Computed values

- LuPtP (P$\bar{6}$m2, no. 187): r²SCAN shear modulus 48.2 GPa, elastic modulus (E) 130 GPa, Poisson's ratio 0.35, volumetric mass density 12.2 g/cc, bulk modulus of elasticity 134 GPa, universal anisotropic index 0.61
- CaFe$_2$B$_6$ (Immm, no. 71): r²SCAN shear modulus 163 GPa, elastic modulus (E) 386 GPa, Poisson's ratio 0.18, volumetric mass density 4.49 g/cc, bulk modulus of elasticity 201 GPa, universal anisotropic index 0.33
- BaZnBe$_2$O$_4$ (P$\bar{6}$2c, no. 190): GGA-PBEsol shear modulus 68 GPa, elastic modulus (E) 173 GPa
- Y$_2$CO (R$\bar{3}$m, no. 166): r²SCAN shear modulus 99.2 GPa, elastic modulus (E) 240 GPa, Poisson's ratio 0.21, volumetric mass density 5.57 g/cc, bulk modulus of elasticity 138 GPa, universal anisotropic index 0.06
- La$_8$RuAu$_2$ (C2/m, no. 12): r²SCAN shear modulus 10.2 GPa, elastic modulus (E) 27.5 GPa, Poisson's ratio 0.35, volumetric mass density 7.77 g/cc, bulk modulus of elasticity 24.7 GPa, universal anisotropic index 4.6
- BaIrSi (P2$_1$3, no. 198): r²SCAN shear modulus 20 GPa, elastic modulus (E) 56 GPa
- Mn2TcSi (I4/mmm): r²SCAN shear modulus 53 GPa, elastic modulus (E) 144 GPa
- La$_2$Sc$_2$In$_2$O (I4/mmm, no. 139): r²SCAN shear modulus 40.2 GPa, elastic modulus (E) 99.2 GPa, Poisson's ratio 0.23, volumetric mass density 5.84 g/cc, bulk modulus of elasticity 61.1 GPa, universal anisotropic index 0.77
- MgNiIr$_4$Ga$_2$ (P4/mmm, no. 123): r²SCAN shear modulus 114 GPa, elastic modulus (E) 295 GPa, Poisson's ratio 0.29, volumetric mass density 15.1 g/cc, bulk modulus of elasticity 232 GPa, universal anisotropic index 0.27
- Ca$_3$YO$_4$ (R$\bar{3}$m, no. 166): r²SCAN shear modulus 87 GPa, elastic modulus (E) 212 GPa
- CrTaO4 (P21/c): r²SCAN+U shear modulus 115 GPa, elastic modulus (E) 295 GPa, Poisson's ratio 0.29, volumetric mass density 7.51 g/cc, bulk modulus of elasticity 230 GPa, universal anisotropic index 1.6 [observed: CrTaO4 (alloy, P42/mnm): shear modulus 107 GPa, Young's modulus 268 GPa, bulk modulus 181 GPa]
- MgZr$_3$PdPt$_2$In$_2$ (Amm2, no. 38): r²SCAN shear modulus 52.2 GPa, elastic modulus (E) 139 GPa, Poisson's ratio 0.33, volumetric mass density 9.80 g/cc, bulk modulus of elasticity 134 GPa, universal anisotropic index 1.1
- chalcopyrite zinc germanium diarsenide: r²SCAN shear modulus 44 GPa, elastic modulus (E) 109 GPa
- EuAl$_2$Ge$_2$ (P$\bar{3}$m1, no. 164): r²SCAN shear modulus 43.4 GPa, elastic modulus (E) 106 GPa, Poisson's ratio 0.22, volumetric mass density 5.27 g/cc, bulk modulus of elasticity 62.4 GPa, universal anisotropic index 0.32
- Sc$_6$CSe$_3$S$_2$ (C2/m, no. 12): r²SCAN shear modulus 66.6 GPa, elastic modulus (E) 163 GPa, Poisson's ratio 0.22, volumetric mass density 4.43 g/cc, bulk modulus of elasticity 98.1 GPa, universal anisotropic index 0.23
- C15 SrPd$_2$: r²SCAN shear modulus 35 GPa, elastic modulus (E) 93 GPa
- Al$_2$SbAs (P$\bar{4}$m2, no. 115): r²SCAN+rVV10 shear modulus 37.5 GPa, elastic modulus (E) 94.6 GPa, Poisson's ratio 0.26, volumetric mass density 4.03 g/cc, bulk modulus of elasticity 65.9 GPa, universal anisotropic index 0.48
- LaNiZn$_3$ (Cmcm, no. 63): r²SCAN shear modulus 18.2 GPa, elastic modulus (E) 50.7 GPa, Poisson's ratio 0.40, volumetric mass density 7.20 g/cc, bulk modulus of elasticity 80.2 GPa, universal anisotropic index 2.3
- TaW$_4$Mo (P$\bar{3}$m1, no. 164): r²SCAN shear modulus 139 GPa, elastic modulus (E) 361 GPa, Poisson's ratio 0.30, volumetric mass density 17.4 g/cc, bulk modulus of elasticity 294 GPa, universal anisotropic index 0.10
- Mg3Zn2In2 (C2/m): r²SCAN shear modulus 23.0 GPa, elastic modulus (E) 59.7 GPa, Poisson's ratio 0.30, volumetric mass density 4.93 g/cc, bulk modulus of elasticity 48.9 GPa, universal anisotropic index 0.24
- YPt$_6$Al (P4/mmm, no. 123): r²SCAN shear modulus 72.3 GPa, elastic modulus (E) 195 GPa, Poisson's ratio 0.35, volumetric mass density 16.7 g/cc, bulk modulus of elasticity 211 GPa, universal anisotropic index 0.46
- Mg$_6$RhAu$_5$ (Cmmm, no. 65): r²SCAN shear modulus 29.7 GPa, elastic modulus (E) 80.8 GPa, Poisson's ratio 0.36, volumetric mass density 10.1 g/cc, bulk modulus of elasticity 97.4 GPa, universal anisotropic index 5.6
- LaPdScS$_3$ (P2$_1$/m, no. 11): r²SCAN shear modulus 31.0 GPa, elastic modulus (E) 82.7 GPa, Poisson's ratio 0.34, volumetric mass density 5.28 g/cc, bulk modulus of elasticity 82.4 GPa, universal anisotropic index 2.5
- Ca$_6$Sb$_2$ON (Fm$\bar{3}$m, no. 225): r²SCAN shear modulus 47.0 GPa, elastic modulus (E) 113 GPa, Poisson's ratio 0.20, volumetric mass density 3.83 g/cc, bulk modulus of elasticity 62.6 GPa, universal anisotropic index 0.10